Computed values

formula & space group & system & theory & remark & formation energy [eV/atom] & experiment \\
\hline
AuYSe$_2$ & R-3m, No. 166 & - & DFT (PBEsol) & - & -1.06 & - \\
Nb$_5$HfC$_4$ & C2/m, No. 12 & - & DFT (r2SCAN) & - & -0.65 & - \\
CrTa$_2$B$_6$ & P6/mmm, No. 191 & - & DFT (r2SCAN) & - & -0.60 & - \\
orthoferrite SmFeO$_3$ & Pnma, No. 62 & - & BEEF-vdW & - & -2.44 & formation enthalpy = -1355 kJ/mol (298.15 K, solid-state electrochemical cells and DSC) \\
ZrIn$_2$I$_6$ & R-3, No. 148 & - & r²SCAN+rVV10 & - & -0.83 & - \\
TiMnRbSe$_3$ & P2$_1$/m, No. 11 & - & r²SCAN+rVV10 & - & -1.28 & - \\
RuV$_3$ & Cmcm, No. 63 & - & DFT (r2SCAN) & - & -0.34 & - \\
Sc$_3$PtCu$_2$O$_6$ & P-3m1, No. 164 & - & DFT (r2SCAN) & - & -2.51 & - \\
BaPdRuSiGe & C222 & 1 + 1 superlattice & DFT (r2SCAN) & - & -0.67 & - \\
Ni$_2$CoFe$_9$Mn$_3$ & Cm, No. 8 & - & MACE-MPA-0 (machine-learned potential) & - & 0.09 & - \\
PtRhTa & P6$_3$/mmc, No. 194 & - & OFR2 & - & -0.57 & - \\
CuHg2GaS4 & I-4 & - & r²SCANh & - & -0.49 & - \\
Mg$_2$Y$_2$La & I4/mmm, No. 139 & - & DFT (r2SCAN) & - & -0.08 & - \\
CdCu$_2$O$_4$ & I4$_1$/a, No. 88 & - & DFT-LDA & doubtful: it includes the strain energy of another functional's geometry & -0.90 & - \\
In$_4$Co$_6$BiAu & P3m1, No. 156 & - & DFT (r2SCAN) & - & 0.22 & - \\
IrCo$_5$ & P-62m, No. 189 & - & DFT (r2SCAN) & - & 0.02 & - \\
VRuO$_4$ & Cmmm, No. 65 & - & DFT (r2SCAN) & - & -1.88 & - \\
HgLi$_2$GeO$_4$ & I-42m, No. 121 & - & hybrid DFT (HSE06) & - & -1.58 & - \\
Li$_2$Fr$_2$P$_2$S$_6$ & C2/m, No. 12 & - & r²SCAN+rVV10 & - & -1.04 & - \\
Ag4Zn7Ga & P-3m1 & - & DFT (r2SCAN) & - & 0.01 & - \\
PtSnZr$_2$ & Amm2, No. 38 & superlattice, 3/3 stacking & hybrid DFT (HSE06) & doubtful: it includes the strain energy of another functional's geometry & -0.86 & - \\
BiIn$_3$Mg$_{12}$ & P4/mmm, No. 123 & - & DFT (r2SCAN) & - & -0.11 & - \\
CuSiPS & R3m, No. 160 & - & HSE06+D3 & - & -0.42 & - \\
Zn$_2$Fe & Cmcm, No. 63 & - & DFT (r2SCAN) & - & -0.02 & - \\
Ta6Mn5Ir & Immm & - & DFT (r2SCAN) & - & -0.18 & - \\
MnCo$_2$Ge & Fm-3m, No. 225 & - & BEEF-vdW, with its ensemble's spread & - & -0.24 & formation enthalpy = -126.4 kJ/mol (powder, 298 K, high-temperature direct synthesis calorimetry) \\
Zr$_2$AlSe$_6$ & C2/m, No. 12 & - & r²SCAN+rVV10 & - & -1.28 & - \\
PdRhSc$_2$ & P4/mmm, No. 123 & - & DFT (r2SCAN) & - & -0.98 & - \\
Cr$_4$W$_2$V$_3$ & P-3m1, No. 164 & - & DFT (r2SCAN) & - & 0.04 & - \\
Cu$_4$IBr$_2$Cl & I-42m, No. 121 & - & DFT (r2SCAN) & - & -0.34 & - \\
C$_{14}$H$_8$Cl$_4$K$_2$O$_5$ & C2/c, No. 15 & - & r²SCAN+rVV10 & - & -0.54 & - \\
TlCuMgCdS4 & I-4 & - & r²SCAN+rVV10 & - & -0.74 & - \\